Computed values

Task: estimate the r2SCAN result for Ba2TiSnO6 (Fm-3m).
Answer: vibrational entropy at 50 K 13 J/(mol K), vibrational entropy at 100 K 55 J/(mol K), vibrational entropy at 200 K 147 J/(mol K), vibrational entropy at 298 K 221 J/(mol K), vibrational entropy at 600 K 377 J/(mol K) and vibrational entropy at 1000 K 500 J/(mol K)

Q: What does r2SCAN give for Al2Co6Hf3 (Im-3m)?
A: The energy above the ground-state hull is 121 meV atom⁻¹, the cohesive energy is 5.33 eV atom⁻¹, the DOS at EF is 1.01 per eV per atom, the γ_bare is 26.2 mJ/(mol K²), the density ρ is 10.18 g/cc and the ΔEf with SOC is -0.367 eV atom⁻¹.

Task: estimate the r2SCAN result for Zr3AgZn2 (P4/mmm).
Answer: energy above the ground-state hull 56 meV atom⁻¹, cohesive energy 4.01 eV atom⁻¹, DOS at EF 0.54 per eV per atom, γ_bare 7.68 mJ/(mol K²) and density ρ 7.49 g/cc

Task: estimate the r2SCAN result for BiNi2La5 (I4/mcm).
Answer: energy above the ground-state hull 57 meV atom⁻¹, cohesive energy 4.36 eV atom⁻¹, DOS at EF 0.89 per eV per atom, γ_bare 16.72 mJ/(mol K²), density ρ 7.31 g/cc and ΔEf with SOC -0.446 eV atom⁻¹

Task: estimate the PBEsol+DMFT result for the (001) surface of VW (Imma) (4.3 Å film).
Answer: Sommerfeld constant 8.808 mJ/(mol K²)

Q: What does r2SCAN give for SnCu2Sc6 (Immm)?
A: The energy above the ground-state hull is 48 meV atom⁻¹, the cohesive energy is 4.23 eV atom⁻¹, the DOS at EF is 0.73 per eV per atom, the γ_bare is 15.48 mJ/(mol K²), the density ρ is 4.48 g/cc and the ΔEf with SOC is -0.314 eV atom⁻¹.

Q: What does r2SCAN give for IrRhCa2Ge4 (Amm2)?
A: The energy above the ground-state hull is 77 meV atom⁻¹, the cohesive energy is 4.67 eV atom⁻¹, the DOS at EF is 0.40 per eV per atom, the γ_bare is 7.52 mJ/(mol K²), the density ρ is 7.27 g/cc and the ΔEf with SOC is -0.634 eV atom⁻¹.

Task: estimate the r2SCAN result for RhCoCaB2 (I-4m2).
Answer: energy above the ground-state hull 71 meV atom⁻¹, cohesive energy 5.38 eV atom⁻¹, DOS at EF 0.16 per eV per atom, γ_bare 1.85 mJ/(mol K²) and density ρ 5.47 g/cc

Task: estimate the r²SCAN+rVV10 result for Si26Zr7.3O66.7 glass (remark: a learned potential made the glass).
Answer: phonon entropy at 300 K 1.84 k_B per atom and zero point energy EZP 96.7 meV atom⁻¹

Q: What does r2SCAN give for Mn3Si5 (P-4n2)?
A: The energy above the ground-state hull is 54 meV atom⁻¹, the cohesive energy is 4.34 eV atom⁻¹, the DOS at EF is 0.38 per eV per atom, the γ_bare is 7.12 mJ/(mol K²) and the density ρ is 5.34 g/cc.

Task: estimate the PBEsol+DMFT result for RuTa3 (P4/mmm) (under biaxial strain of -1.5% in the (001) plane).
Answer: Sommerfeld constant 3.808 mJ/(mol K²)

Q: What does r2SCAN give for Co3HfB (Pm-3m)?
A: The energy above the ground-state hull is 120 meV atom⁻¹, the cohesive energy is 5.65 eV atom⁻¹, the DOS at EF is 0.25 per eV per atom, the γ_bare is 3.00 mJ/(mol K²), the density ρ is 10.73 g/cc and the ΔEf with SOC is -0.306 eV atom⁻¹.

Task: estimate the r2SCAN result for W3Mo5 (Pmm2).
Answer: energy above the ground-state hull 7 meV atom⁻¹, cohesive energy 6.51 eV atom⁻¹, DOS at EF 0.51 per eV per atom, γ_bare 9.60 mJ/(mol K²), density ρ 13.6 g/cc and ΔEf with SOC 0.008 eV atom⁻¹

Task: estimate the r2SCAN result for Ba2SiN2 (Cmce).
Answer: heat capacity at constant volume (50 K) 37.0 J/(mol K), heat capacity at constant volume (100 K) 68.5 J/(mol K), heat capacity at constant volume (200 K) 94.5 J/(mol K), heat capacity at constant volume (298 K) 106.0 J/(mol K), heat capacity at constant volume (600 K) 118.5 J/(mol K) and heat capacity at constant volume (1000 K) 122.5 J/(mol K)

Task: estimate the PBEsol result for InHg2AgTe4 (I-42m).
Answer: lowest Γ-point phonon frequency excluding acoustic modes (imaginary reported as negative) 25.32 cm⁻¹, average linear CTE at 300 K 5.417 ×10⁻⁶ K⁻¹, Grüneisen constant γ at 300 K 0.587, isobaric heat capacity at 300 K 195.84 J/(mol K) and third-law entropy at 298.15 K 402.00 J/(mol K)

Q: What does r²SCAN+rVV10 give for Bi4MgBa2Li3 (P-4m2)?
A: The energy above the ground-state hull is 0.0 meV atom⁻¹, the cohesive energy is 3.00 eV atom⁻¹, the DOS at EF is 0.08 per eV per atom, the γ_bare is 1.9 mJ/(mol K²), the density ρ is 6.74 g/cc and the ΔEf with SOC is -0.849 eV atom⁻¹.

Q: What does r2SCAN give for Bi3Pd7 (C2/m)?
A: The energy above the ground-state hull is 58 meV atom⁻¹, the cohesive energy is 3.76 eV atom⁻¹, the DOS at EF is 0.48 per eV per atom, the γ_bare is 11.2 mJ/(mol K²), the density ρ is 12.58 g/cc and the ΔEf with SOC is -0.140 eV atom⁻¹.

Q: What does r2SCAN give for Pt2Li (Fd-3m)?
A: The energy above the ground-state hull is 74 meV atom⁻¹, the cohesive energy is 4.78 eV atom⁻¹, the DOS at EF is 0.35 per eV per atom, the γ_bare is 2.49 mJ/(mol K²), the density ρ is 13.13 g/cc and the ΔEf with SOC is -0.439 eV atom⁻¹.

Q: What does r2SCAN give for InY3O6 (Cmc21)?
A: The vibrational entropy at 50 K is 13 J/(mol K), the vibrational entropy at 100 K is 51 J/(mol K), the vibrational entropy at 200 K is 137 J/(mol K), the vibrational entropy at 298 K is 210 J/(mol K), the vibrational entropy at 600 K is 364 J/(mol K) and the vibrational entropy at 1000 K is 487 J/(mol K).

Task: estimate the a learned potential, harmonic, at constant volume, without any electrons' part, on a structure that the potential relaxed and DFT didn't result for HfBa2O4 (I4/mmm).
Answer: constant-volume heat capacity CV at 298 K (MLIP, harmonic approximation) 149.1 J/(mol K)

Q: What does r²SCAN+rVV10 give for ScSbSe3 (P21/m)?
A: The heat capacity at constant volume (50 K) is 46.0 J/(mol K), the heat capacity at constant volume (100 K) is 88.5 J/(mol K), the heat capacity at constant volume (200 K) is 113.5 J/(mol K), the heat capacity at constant volume (298 K) is 119.5 J/(mol K), the heat capacity at constant volume (600 K) is 123.5 J/(mol K) and the heat capacity at constant volume (1000 K) is 124.0 J/(mol K).

Q: What does r2SCAN give for amorphous Mo63Si37 (remark: a learned potential made the glass)?
A: The electronic density of states at the Fermi energy is 0.61 per eV per atom and the Sommerfeld parameter γ without mass enhancement is 1.7 ×10⁻⁴ k_B/K per atom.

Q: What does PBEsol+DMFT give for CoAlMn2C4 (C2)?
A: The Sommerfeld constant is 18.152 mJ/(mol K²).

Measurements on NiTe2 (P-3m1) find a Sommerfeld coefficient of 4.59 mJ/(mol K²) (from the low-temperature heat capacity, on a single crystal).
Task: estimate the PBEsol+DMFT result for 1T-NiTe2 (P-3m1).
Answer: Sommerfeld constant 4.404 mJ/(mol K²)